Computed values

Calculations on zincblende InP (ε_[001] = -1.5%, uniaxial) with CHGNet 0.3.0 (machine-learned potential) yield a cell volume per atom of 26.4 Å³/atom. In experiments on unstrained InP (F-43m), the volume is 25.41 Å³/atom (diffraction). Calculations on Tl2Cu2HfS4 in C2/m with DFT (r2SCAN) yield a cell volume per atom of 21.1 Å³/atom. With r2SCAN+rVV10, we obtain for CsNO2 in Cmcm a cell volume per atom of 20.0 Å³/atom. Calculations on Zr2N in I4_1/amd with DFT (r2SCAN) yield a cell volume per atom of 16.4 Å³/atom. Calculations on zinc-blende ZnS in F-43m (at 10 GPa) with PET-OMAD-S (machine-learned potential) yield a cell volume per atom of 17.3 Å³/atom. Measurements on ZnS (F-43m) at ambient pressure find a volume of 19.78 Å³/atom (diffraction). Calculations on Ba2BiNbO6 in R-3 (spin-unpolarized) with DFT (r2SCAN) yield a cell volume per atom of 15.8 Å³/atom. Calculations on KCrO2 in P63/mmc with r2SCAN+rVV10 yield a cell volume per atom of 11.8 Å³/atom. Experiment gives KCrO2 (R-3m) a volume of 11.97 Å³/atom (diffraction). Calculations on ordered ZnSe0.5S0.5 in P-4m2 with hybrid DFT (HSE06) yield a cell volume per atom of 21.5 Å³/atom. With r2SCAN+U, we obtain for Na2Cd2O3 in F-43m a cell volume per atom of 15.3 Å³/atom. With DFT (PBE), we obtain for C15 CaPd2 a cell volume per atom of 19.2 Å³/atom. With DFT (r2SCAN), we obtain for TiAg in P4/nmm a cell volume per atom of 16.9 Å³/atom. Experimentally, TiAg (P4/mmm) has a volume of 17.17 Å³/atom (diffraction). With r2SCAN+D4, we obtain for Ge2Sb2Te5 in Cm a cell volume per atom of 30.8 Å³/atom. With HSEsol, we obtain for BaCdSb2 in I4/mmm a cell volume per atom of 30.9 Å³/atom. With r2SCAN+rVV10, we obtain for LaSeBr in P2_1/c a cell volume per atom of 32.0 Å³/atom. Calculations on CaMg2Sb2 in P-3m1 with DFT (PBEsol) yield a cell volume per atom of 27.9 Å³/atom. Measurements on it find a volume of 28.51 Å³/atom (diffraction). With r2SCAN+rVV10, we obtain for HgSb2S4 in C2/m a cell volume per atom of 28.3 Å³/atom. Calculations on RbN3 in P4/mmm with r2SCAN+rVV10 yield a cell volume per atom of 18.9 Å³/atom. With DFT (r2SCAN), we obtain for Mn8Ni5Rh3 in Pm-3m a cell volume per atom of 13.1 Å³/atom. Calculations on BeSO4 in I-4 with DFT (r2SCAN) yield a cell volume per atom of 11.7 Å³/atom. In the lab, BeSO4 (I-4) shows a volume of 11.59 Å³/atom (diffraction). With PET-MAD-S 1.6+D3(BJ) (machine-learned potential), we obtain for ZrSiC2 in R3m a cell volume per atom of 13.3 Å³/atom. Calculations on Be in P6_3/mmc (under 5 GPa pressure) with PBE+D3 yield a cell volume per atom of 7.3 Å³/atom. Experiment gives Be (P63/mmc) at ambient pressure a volume of 8.11 Å³/atom (diffraction). With DFT (PBE), we obtain for Li2AsF5 in P4_2 a cell volume per atom of 20.2 Å³/atom. Calculations on CaTiN2 in Pmmn with DFT (PBE) yield a cell volume per atom of 13.6 Å³/atom. When CaTiN2 (Pmmn) is measured, the volume is 13.41 Å³/atom (293 K, diffraction). With PET-OMat-S (machine-learned potential), we obtain for zinc-blende AlAs in F-43m (-2% uniaxial strain along [111]) a cell volume per atom of 23.3 Å³/atom. Experiment gives unstrained AlAs (F-43m) a volume of 22.67 Å³/atom (diffraction). With DFT (PBE), we obtain for D022 TiAl3 in I4/mmm a cell volume per atom of 16.0 Å³/atom. Calculations on LaNaTi2O6 in P4/mmm with r2SCAN+D3(BJ) yield a cell volume per atom of 11.6 Å³/atom. With DFT (r2SCAN), we obtain for CeAuIn in F-43m a cell volume per atom of 27.4 Å³/atom. As measured, CeAuIn (P-62m) has a volume of 24.27 Å³/atom (diffraction). Calculations on NaBaPo3 in Cmcm with r2SCAN+rVV10 yield a cell volume per atom of 40.7 Å³/atom. With DFT (r2SCAN), we obtain for BaLaIn2 in I4/mmm a cell volume per atom of 33.1 Å³/atom. Calculations on ScZrP in Pnma with DFT (r2SCAN) yield a cell volume per atom of 19.3 Å³/atom. Calculations on SnSb2Br2 in R-3m with rev-vdW-DF2 yield a cell volume per atom of 34.4 Å³/atom. Calculations on CdZn(CO3)2 in P-1 with DFT (r2SCAN) yield a cell volume per atom of 10.4 Å³/atom.